Calculated properties

LiF<sub>2</sub>H (space group P6<sub>3</sub>/mmc)
functional: DFT (r2SCAN)
remark: without LO-TO splitting
highest phonon wavenumber at q = 0 (without LO–TO splitting): 2314 1/cm

YCrSeO<sub>6</sub> (space group P-31c)
functional: r2SCAN+U
remark: without LO-TO splitting
highest phonon wavenumber at q = 0 (without LO–TO splitting): 748 1/cm

rhombohedral antimony (space group R-3m)
functional: HSE12
remark: without LO-TO splitting
highest phonon wavenumber at q = 0 (without LO–TO splitting): 173 1/cm
observed: highest zone-centre phonon = 150 cm⁻¹ (at room temperature, by Raman spectroscopy, on crystalline antimony of 99.999% purity)

CuAs2O4 (space group P42/mbc)
functional: MS2
remark: without LO-TO splitting
highest phonon wavenumber at q = 0 (without LO–TO splitting): 791 1/cm
observed: highest zone-centre phonon = 806.4 cm⁻¹ (tetragonal trippkeite (schafarzikite type), 295 K, Raman spectroscopy)

TaAl<sub>2</sub> (space group Cmmm)
functional: SevenNet-l3i5 (machine-learned potential)
remark: without LO-TO splitting
highest phonon wavenumber at q = 0 (without LO–TO splitting): 355 1/cm

Mg2MnF6 (space group P42/mnm)
functional: r2SCAN+U
remark: without LO-TO splitting
highest phonon wavenumber at q = 0 (without LO–TO splitting): 560 1/cm

BaTm<sub>2</sub>ZnO<sub>5</sub> (space group Pnma)
functional: DFT (r2SCAN)
remark: without LO-TO splitting
highest phonon wavenumber at q = 0 (without LO–TO splitting): 618 1/cm

Ru<sub>2</sub>CoPt<sub>4</sub>Al (space group P4/mmm)
functional: hybrid DFT (HSE06)
remark: not the ground state; doubtful; without LO-TO splitting
highest phonon wavenumber at q = 0 (without LO–TO splitting): 264 1/cm